First-principles data

r²SCAN predicts that La2Cu4Ga3Sn (space group P-4m2, no. 115) has an imaginary part of the interband dielectric function at 0.5 eV of 61, an imaginary part of the interband dielectric function at 0.75 eV of 38, an imaginary part of the interband dielectric function at 1 eV of 27, an imaginary part of the interband dielectric function at 1.25 eV of 22, an imaginary part of the interband dielectric function at 1.5 eV of 21 and an imaginary part of the interband dielectric function at 2 eV of 16.
Experiment gives RbLiBr2 (Cmcm) at ambient pressure a volume of 31.56 Å³/atom (diffraction). MACE-MPA-0 (machine-learned potential) gives RbLiBr2 (space group Immm) (at 3 GPa) a volume of 29 Å³/atom.